- Fe3GaAl2 (No. 123): DFT (LDA) volume 11 A^3/atom
- Sc6As3TeSe2 (No. 12): DFT (r2SCAN) volume 21 A^3/atom
- CaMn2(P2O7)2 (No. 1): r²SCAN+U volume 13 A^3/atom
- Nb6MoZn (I4/mmm): DFT (PBEsol) volume 17 A^3/atom
- rock-salt SnTe (No. 225): LAK volume 35 A^3/atom; vs measured: volume 31.55 Å³/atom (diffraction)
- W2V2CN3 (No. 65): optPBE-vdW volume 10 A^3/atom
- KUBr6 (No. 9): r²SCAN+rVV10 volume 37 A^3/atom
- Zr2N2Se (No. 194), at 12 GPa: HISS volume 14 A^3/atom
- Bi2OSe2 (Ibam): DFT (r2SCAN) volume 24 A^3/atom
- YRhO3 (No. 62): DFT (r2SCAN) volume 11 A^3/atom
- Ti3Sn (No. 63), at 12 GPa: DFT (PBEsol) volume 16 A^3/atom
- Ni11V6O26 (No. 2): r²SCAN+U volume 10 A^3/atom
- MgYNi2Si2 (No. 164): DFT (PBEsol) volume 15 A^3/atom
- TlPb2AlF8 (No. 2): DFT (r2SCAN) volume 16 A^3/atom
- HfNbNiSi2 (No. 12): DFT (r2SCAN) volume 15 A^3/atom
- Nb4AlC3 MAX phase: MS2 volume 13 A^3/atom
- Ir2Co8NiPt (No. 5): PET-OMat-S (machine-learned potential) volume 12 A^3/atom
- Zr11N12 (No. 162): DFT (r2SCAN) volume 13 A^3/atom
- L21 ZrCo2Al: EAM (force field) volume 15 A^3/atom
- HfZrSnO6 (No. 14): r²SCAN+rVV10 volume 12 A^3/atom
- pyrite-type RhSe2 (No. 205): revPBE volume 19 A^3/atom; vs measured: volume 17.84 Å³/atom (diffraction)
- CrNi5Sb (No. 123): DFT (r2SCAN) volume 13 A^3/atom
- MgCd3Te4 (P3m1), +2% uniaxial strain along [1-100]: DFT (PBEsol) volume 34 A^3/atom
- Hg2Be2SeTe3 (No. 156), +0.8% biaxial strain in the (10-10) plane: DFT (r2SCAN) volume 28 A^3/atom
- ZrTiMn11 (No. 8): DFT (r2SCAN) volume 15 A^3/atom
- AgZn5 (No. 189): DFT (LDA) volume 14 A^3/atom
- Sr3PbAl2Sb2O12 (No. 115): DFT (r2SCAN) volume 12 A^3/atom
- γ''-NbNi3 (No. 139), +1% uniaxial strain along [110]: hybrid DFT (HSE06) volume 12 A^3/atom; vs measured: unstrained NbNi3 (I4/mmm): volume 12.14 Å³/atom (diffraction)
- Al8As7N (No. 216): r²SCAN+rVV10 volume 21 A^3/atom
- Ti4VZn (No. 12): DFT (r2SCAN) volume 16 A^3/atom
- Hg2Zn5Cd3S2Te8 (No. 1): DFT (r2SCAN) volume 30 A^3/atom
- LiAgRuBr6 (No. 163): r²SCAN+rVV10 volume 25 A^3/atom